Computed values

Calculations on SrNi5Si3 (space group Cmcm) with r2SCAN yield an energy above hull of 0.0 meV/atom, a cohesive energy of 4.93 eV/atom, a states at Fermi level of 0.44 per eV per atom, an unenhanced Sommerfeld coefficient of 9.27 mJ/(mol K²) and a density of 6.12 g/cm³. With r2SCAN, we obtain for Mg5AgIn2Ga2 (space group P4/mbm) an energy above hull of 81 meV/atom, a cohesive energy of 2.28 eV/atom, a states at Fermi level of 0.33 per eV per atom, an unenhanced Sommerfeld coefficient of 7.8 mJ/(mol K²) and a density of 4.65 g/cm³. With r²SCAN+D4, harmonic, we obtain for Bi2OSe2 (space group P4/nmm) a ratio of the lowest phonon gap's upper edge to its lower (1 if there is no gap) by r2SCAN of 1.07, a zero-point energy by r2SCAN of 26.9 meV per atom and a vibrational entropy at 298 K by r2SCAN of 205.0 J/(mol K). With PBEsol+DMFT, we obtain for NbW (space group P4/nmm) an electronic heat capacity coefficient γ of 2.882 mJ/(mol K²). With PBEsol+DMFT, we obtain for A15 Mo3Ge an electronic heat capacity coefficient γ of 5.352 mJ/(mol K²). Calculations on Mg2ZrO4 (space group C2/m) with r2SCAN yield a lowest optical phonon at the zone centre (negative if imaginary) of 157.4 cm⁻¹, a mean linear thermal expansion coefficient at 300 K of 7.306 10⁻⁶/K, a mean Grüneisen parameter at 300 K of 1.279, a heat capacity at constant pressure at 300 K of 130.62 J/(mol K) and an entropy at 298.15 K of 116.13 J/(mol K). With r2SCAN, we obtain for Cu2AgAu (space group Cm) an energy above hull of 67 meV/atom, a cohesive energy of 3.50 eV/atom, a states at Fermi level of 0.29 per eV per atom, an unenhanced Sommerfeld coefficient of 2.72 mJ/(mol K²), a density of 12.42 g/cm³ and a formation energy with spin-orbit coupling of 0.012 eV/atom. With PBEsol+DMFT, we obtain for TiTaGe (space group I4/mmm) an electronic heat capacity coefficient γ of 4.254 mJ/(mol K²). Calculations on Sc3Ta2NbC6 (space group C2/m) with PBEsol+DMFT yield an electronic heat capacity coefficient γ of 4.24 mJ/(mol K²). With r2SCAN, we obtain for CaPd6Bi6 (space group Immm) an energy above hull of 118 meV/atom, a cohesive energy of 3.41 eV/atom, a states at Fermi level of 0.53 per eV per atom, an unenhanced Sommerfeld coefficient of 16.2 mJ/(mol K²), a density of 11.23 g/cm³ and a formation energy with spin-orbit coupling of -0.253 eV/atom. With PET-MAD, harmonic, on a structure that the potential relaxed and DFT didn't, we obtain for Bi2CuAlS5 (space group Cmc2_1) a ratio of the lowest phonon gap's upper edge to its lower (1 if there is no gap) by a learned potential of 1, a zero-point energy by a learned potential of 35.4 meV per atom and a vibrational entropy at 298 K by a learned potential of 305.1 J/(mol K). Calculations on WIrRhAl (space group I4/mmm) with PBEsol+DMFT yield an electronic heat capacity coefficient γ of 2.600 mJ/(mol K²). With PBEsol+DMFT, we obtain for Ti2NbZn3 (space group P4/mmm) an electronic heat capacity coefficient γ of 18.942 mJ/(mol K²). Calculations on Mg2ZnTeO6 (space group R3) with r2SCAN yield an isochoric heat capacity (50 K) of 19 J/(mol K), an isochoric heat capacity (100 K) of 61 J/(mol K), an isochoric heat capacity (200 K) of 139 J/(mol K), an isochoric heat capacity (298 K) of 183 J/(mol K), an isochoric heat capacity (600 K) of 229 J/(mol K) and an isochoric heat capacity (1000 K) of 242 J/(mol K). With r2SCAN, we obtain for Cs3VO(CO3)(O2)2 (space group Cm) a vibrational entropy (50 K) of 69 J/(mol K), a vibrational entropy (100 K) of 151 J/(mol K), a vibrational entropy (200 K) of 273 J/(mol K), a vibrational entropy (298 K) of 361 J/(mol K), a vibrational entropy (600 K) of 547 J/(mol K) and a vibrational entropy (1000 K) of 701 J/(mol K). With PBEsol+DMFT, we obtain for paramontroseite VO2 an electronic heat capacity coefficient γ of 27.309 mJ/(mol K²). Calculations on LuBiO2 (space group R-3m) with r2SCAN yield a vibrational entropy (50 K) of 18.4 J/(mol K), a vibrational entropy (100 K) of 45.6 J/(mol K), a vibrational entropy (200 K) of 88.8 J/(mol K), a vibrational entropy (298 K) of 121.2 J/(mol K), a vibrational entropy (600 K) of 185.6 J/(mol K) and a vibrational entropy (1000 K) of 235.6 J/(mol K). With r²SCAN+U, quasi-harmonic to first order, at constant pressure, with the electrons' part, if any, we obtain for TaMo2B3O12 (space group I4_1/amd) a heat capacity at constant pressure at 300 K by r2SCAN+U of 268 J/(mol K). Calculations on V3GaC2 (space group P63/mmc) with a learned potential, harmonic, on a structure that the potential relaxed and DFT didn't yield a ratio of the lowest phonon gap's upper edge to its lower (1 if there is no gap) by a learned potential of 1.67, a zero-point energy by a learned potential of 70.9 meV per atom and a vibrational entropy at 298 K by a learned potential of 105.6 J/(mol K). Calculations on BaSr3Bi2O (space group I4mm) with r²SCAN+rVV10 yield a vibrational entropy (50 K) of 55.3 J/(mol K), a vibrational entropy (100 K) of 134.4 J/(mol K), a vibrational entropy (200 K) of 238.7 J/(mol K), a vibrational entropy (298 K) of 304.5 J/(mol K), a vibrational entropy (600 K) of 424.2 J/(mol K) and a vibrational entropy (1000 K) of 513.1 J/(mol K). Calculations on the (100) ScPtPdZn surface (space group I-4m2) (6.1 Å slab) with PBEsol+DMFT yield an electronic heat capacity coefficient γ of 6.048 mJ/(mol K²). With r2SCAN, we obtain for Sc2ZrAu2 (space group P4/mbm) an energy above hull of 66 meV/atom, a cohesive energy of 4.75 eV/atom, a states at Fermi level of 0.83 per eV per atom, an unenhanced Sommerfeld coefficient of 9.80 mJ/(mol K²), a density of 9.25 g/cm³ and a formation energy with spin-orbit coupling of -0.676 eV/atom. Calculations on Rh2BiSb (space group P2_1/c) with r2SCAN yield an energy above hull of 2 meV/atom, a cohesive energy of 4.29 eV/atom, a states at Fermi level of 0.43 per eV per atom, an unenhanced Sommerfeld coefficient of 4.04 mJ/(mol K²), a density of 11.11 g/cm³ and a formation energy with spin-orbit coupling of -0.321 eV/atom. Calculations on HfTi2N3 (space group P2_1/m) with PBEsol+DMFT yield an electronic heat capacity coefficient γ of 5.610 mJ/(mol K²). With r²SCAN+DMFT at 600 K with a fixed double counting, we obtain for Ti4Mn4Al (space group P3m1) a magnetic ions' share of the states at the poorer edge of the gap by DMFT, taken as 0 if there is no gap or a wide band sets it of 0.00 % and an electronic heat capacity coefficient by DMFT of 44.1 mJ/(mol K²). With PBEsol+DMFT, we obtain for ZrMoSe4 (space group P-6m2) (in the TiMoSe4 lattice) (remark: doubtful: differences from other cells or methods may come from unequal k-meshes, smearings or other settings) an electronic heat capacity coefficient γ of 2.724 mJ/(mol K²). With r2SCAN, we obtain for CsMnO4 (space group Pnma) a vibrational entropy (50 K) of 38.4 J/(mol K), a vibrational entropy (100 K) of 81.0 J/(mol K), a vibrational entropy (200 K) of 138.0 J/(mol K), a vibrational entropy (298 K) of 179.4 J/(mol K), a vibrational entropy (600 K) of 265.8 J/(mol K) and a vibrational entropy (1000 K) of 337.2 J/(mol K). With r2SCAN, we obtain for SrAu2(SO4)4 (space group Fddd) an isochoric heat capacity (50 K) of 94 J/(mol K), an isochoric heat capacity (100 K) of 179 J/(mol K), an isochoric heat capacity (200 K) of 294 J/(mol K), an isochoric heat capacity (298 K) of 370 J/(mol K), an isochoric heat capacity (600 K) of 490 J/(mol K) and an isochoric heat capacity (1000 K) of 538 J/(mol K). Calculations on monazite-type YPO4 with r2SCAN yield an isochoric heat capacity (50 K) of 12.6 J/(mol K), an isochoric heat capacity (100 K) of 40.2 J/(mol K), an isochoric heat capacity (200 K) of 76.8 J/(mol K), an isochoric heat capacity (298 K) of 99.0 J/(mol K), an isochoric heat capacity (600 K) of 129.6 J/(mol K) and an isochoric heat capacity (1000 K) of 141.6 J/(mol K). Experimentally, YPO4 (I41/amd) has a heat capacity of 99.24 J/(mol K) (298.15 K, experimental value quoted from Gavrichev et al. 2010). Calculations on ScTi2Mn9 (space group R-3m) with r2SCAN yield a cohesive energy of 3.56 eV/atom, a states at Fermi level of 0.50 per eV per atom, an unenhanced Sommerfeld coefficient of 14.3 mJ/(mol K²) and a density of 5.85 g/cm³. With r2SCAN, we obtain for ordered NbW0.2Mo0.8 (space group P4/mmm) an energy above hull of 9 meV/atom, a cohesive energy of 6.38 eV/atom, a states at Fermi level of 0.57 per eV per atom, an unenhanced Sommerfeld coefficient of 2.68 mJ/(mol K²), a density of 10.27 g/cm³ and a formation energy with spin-orbit coupling of -0.107 eV/atom. With r2SCAN, we obtain for Pd4CuSn (space group C2/m) an energy above hull of 53 meV/atom, a cohesive energy of 4.25 eV/atom, a states at Fermi level of 0.38 per eV per atom, an unenhanced Sommerfeld coefficient of 5.46 mJ/(mol K²), a density of 11.09 g/cm³ and a formation energy with spin-orbit coupling of -0.317 eV/atom.